Computed values

Calculations on BaLa2In2Se7 in Pbam with optB88-vdW yield a calculated energy band gap of 0.66 eV. With HSE, we obtain for IrIn2BiO8 in Cmmm (-0.8% biaxial strain in the (001) plane) a calculated energy band gap of 1.38 eV. With HSEsol, we obtain for Cu7CdIn8Te16 in I-4 a calculated energy band gap of 0.00 eV. With HSE06+D3, we obtain for CdGeO3 ilmenite in R-3 a calculated energy band gap of 3.55 eV. Calculations on Y2Cu2GeSn in P3m1 with rMS-RPBEl yield a calculated energy band gap of 0.00 eV. With HSE, we obtain for Pb3Zr2TiO9 in Cm a calculated energy band gap of 3.78 eV. With HISS, we obtain for Y2AlSi2 in Immm (+1% biaxial strain in the (001) plane) a calculated energy band gap of 0.00 eV. With HSE, we obtain for WMoSi3C5 in R3m a calculated energy band gap of 0.00 eV. With GGA-PBEsol, we obtain for the (100) surface plane of Ti4CoCu3 in I4mm (10.7 Å thick) a calculated energy band gap of 0.00 eV. Calculations on In2ZnSiO4 in C2/m with GAM yield a calculated energy band gap of 0.00 eV. With HSE12, we obtain for scandium oxychloride in Pmmn a calculated energy band gap of 6.48 eV. Calculations on LiMgNiZnGa2 in P3m1 with r²SCAN yield a calculated energy band gap of 0.00 eV. With r²SCAN, we obtain for Ti3WZn2 in P4/mmm a calculated energy band gap of 0.00 eV. Calculations on Fe3W in Pm-3m with TM yield a calculated energy band gap of 0.00 eV. Calculations on Tl3Pb4Bi in Pmna with r2SCAN+rVV10 yield a calculated energy band gap of 0.00 eV. Calculations on ordered AuAl0.25Ga0.75Te2 in P1 with M06-2X yield a calculated energy band gap of 3.79 eV. With HSE, we obtain for La17Al4Ge9N33 in F-43m a calculated energy band gap of 2.83 eV. With DD-RSH-CAM, we obtain for scheelite-type yttrium orthovanadate (uniaxial strain ∥ [001]: -3%) a calculated energy band gap of 5.75 eV. Experiment gives unstrained YVO4 (I41/amd) a band gap of 3.5 eV. Calculations on Fe2Co4Zn2C in I4/mmm with HSE yield a calculated energy band gap of 0.00 eV. With HSE, we obtain for Mn2Nb3VO12 in Pc a calculated energy band gap of 2.12 eV. Calculations on Ta3Ru4Cu in Pmmm (uniaxial strain ∥ [001]: -2%) with GGA-PBEsol yield a calculated energy band gap of 0.00 eV. With HSE, we obtain for CsCd4Bi3 in P4/mmm (uniaxial strain ∥ [110]: +2.4%) a calculated energy band gap of 0.00 eV. Calculations on Tl3AgCr4O14 in C2/c with HSE yield a calculated energy band gap of 2.85 eV. Calculations on Mo3Al2C in P4132 (-1.5% equibiaxial strain in (110)) with TM yield a calculated energy band gap of 0.00 eV. In the lab, unstrained Mo3Al2C (P4132) shows a band gap of 0 eV (a metal, no gap). With r2SCANh+SOC, we obtain for ordered Ga0.875Al0.125As0.875P0.125 in R3m a calculated energy band gap of 1.56 eV. Calculations on arsenic in Cmce with HSE06+D3(BJ) yield a calculated energy band gap of 0.30 eV. As measured, it has a band gap of 0.3 eV (black arsenic, direct, bulk). Calculations on CaCoC in P-1 with HSE yield a calculated energy band gap of 0.00 eV. With r²SCAN, we obtain for Sr2Ga2TaSbO10 in P2/c a calculated energy band gap of 3.50 eV. With r2SCAN+rVV10, we obtain for Ni3Zn3Ge in R-3m a calculated energy band gap of 0.00 eV. Calculations on ordered Mg0.4Cd0.6S in Imm2 with M08-SO yield a calculated energy band gap of 4.29 eV. With HSE, we obtain for RbPbBr3 in Pnma a calculated energy band gap of 3.60 eV. With r²SCAN, we obtain for ZrCo3Si2 in P6/mmm a calculated energy band gap of 0.00 eV.